{"compound": "wurtzite cobaltous oxide", "method": "HSE06 hybrid DFT", "optical dielectric constant": 4.28, "n": 2.07, "double refraction": 0.018, "sub-gap reflectivity R": 0.121, "electronic dipole polarizability [Å³ per formula unit]": 2.98, "observed": "CoO (Fm-3m): electronic permittivity = 5.3 (experimental column of Table I), refractive index = 2.3 (at 589 nm)"}
{"compound": "AgInTeS4", "space_group": "Imma", "method": "r2SCAN meta-GGA", "remark": "has imaginary modes", "optical dielectric constant": 9.97, "n": 3.16, "double refraction": 0.464, "sub-gap reflectivity R": 0.269, "electronic dipole polarizability [Å³ per formula unit]": 29.7, "largest ω_LO among the polar modes [cm-1]": 320}
{"compound": "InAlSnF6", "space_group": "Cm", "method": "r²SCAN and r²SCAN+rVV10", "optical dielectric constant": 3.08, "ionic part of the relative permittivity": 15.0, "n": 1.75, "double refraction": 0.072, "sub-gap reflectivity R": 0.075, "electronic dipole polarizability [Å³ per formula unit]": 13.2}